DFT results

According to GGA-PBEsol, 2H-SiC (under an applied pressure of 5 GPa) has a bulk modulus B0 of 242 GPa. As measured, SiC (phase not stated) at ambient pressure has a bulk modulus of 224 GPa.
At the PET-OMAD-S (machine-learned potential) level, geikielite (MgTiO3) (space group R-3) (at 7.5 GPa) shows a bulk modulus B0 of 202 GPa. Measurements on MgTiO3 (R-3) find a bulk modulus of 161 GPa (single crystal, high-pressure single-crystal X-ray diffraction).
At the PET-OMAD-S (machine-learned potential) level, ordered Sn0.5Si0.5O2 (space group No. 109) shows a bulk modulus B0 of 212 GPa.
At the GGA-PBEsol level, antifluorite K2Se shows a bulk modulus B0 of 17 GPa.
At the GGA-PBEsol level, WRu2Al (space group Fm-3m) shows a bulk modulus B0 of 278 GPa.
According to GGA-PBEsol, NaHg2 (space group No. 191) has a bulk modulus B0 of 33 GPa.
According to PET-OMat-S (machine-learned potential), Li2CuGe (space group No. 216) has a bulk modulus B0 of 62 GPa.
At the r2SCAN meta-GGA level, AgYTe2 (space group No. 156) shows a bulk modulus B0 of 46 GPa.
According to r2SCAN meta-GGA, LiCaAs (space group No. 62) has a bulk modulus B0 of 46 GPa.
At the GGA-PBE level, ScGa2 (space group No. 74) shows a bulk modulus B0 of 80 GPa.
According to r2SCAN meta-GGA, cubic Laves phase SrPd2 has a bulk modulus B0 of 91 GPa.
At the PET-OMAD-S (machine-learned potential) level, TiWRuCu (space group No. 99) shows a bulk modulus B0 of 211 GPa.
According to GGA-PBE, La5Zn14 (space group No. 65) has a bulk modulus B0 of 59 GPa.
According to GGA-PBEsol, Ba3Al3SiGe2H3 (space group No. 146) has a bulk modulus B0 of 52 GPa.
According to r2SCAN meta-GGA, HfCu2Zn (space group No. 225) has a bulk modulus B0 of 145 GPa.
According to r2SCAN meta-GGA, CsU2O6Cl (space group No. 65) has a bulk modulus B0 of 29 GPa.
At the GGA-PBEsol level, ZnGeN2 (space group No. 166) ((0001) biaxial strain, ε = -1%) shows a bulk modulus B0 of 232 GPa.
At the r2SCAN meta-GGA level, ReNiOs (space group P21/m) shows a bulk modulus B0 of 357 GPa.
At the r2SCAN meta-GGA level, CsAgCl3 (space group I4/mcm) shows a bulk modulus B0 of 24 GPa.
At the r2SCAN+rVV10 level, BiAl2SbO6 (space group No. 173) shows a bulk modulus B0 of 50 GPa.
At the r2SCAN meta-GGA level, LaB3O6 (space group P21) shows a bulk modulus B0 of 162 GPa.
At the GGA-PBEsol level, Ga2ScInO6 (space group No. 1) shows a bulk modulus B0 of 134 GPa.
According to SevenNet-0 (machine-learned potential), Mg3In2SiO8 (space group No. 8) has a bulk modulus B0 of 136 GPa.
At the r2SCAN meta-GGA level, Li4IrN2 (space group No. 71) shows a bulk modulus B0 of 54 GPa.
According to r2SCAN meta-GGA, LuSbO4 (space group No. 2) has a bulk modulus B0 of 165 GPa.
At the r2SCAN meta-GGA level, Pt3Pb4Bi (space group No. 194) shows a bulk modulus B0 of 88 GPa.
At the GGA-PBE level, RuOs4Ir4 (space group No. 139) shows a bulk modulus B0 of 364 GPa.
At the r2SCAN meta-GGA level, TiMnSn4 (space group No. 125) shows a bulk modulus B0 of 65 GPa.
According to r2SCAN+rVV10, Sc2Se3 (space group Fddd) has a bulk modulus B0 of 54 GPa.
According to r2SCAN meta-GGA, Ta4NbC5 (space group P-6m2) (on the lattice of Ta4NbN5) has a bulk modulus B0 of 381 GPa.
At the r2SCAN meta-GGA level, ScZr6In (space group No. 187) shows a bulk modulus B0 of 91 GPa.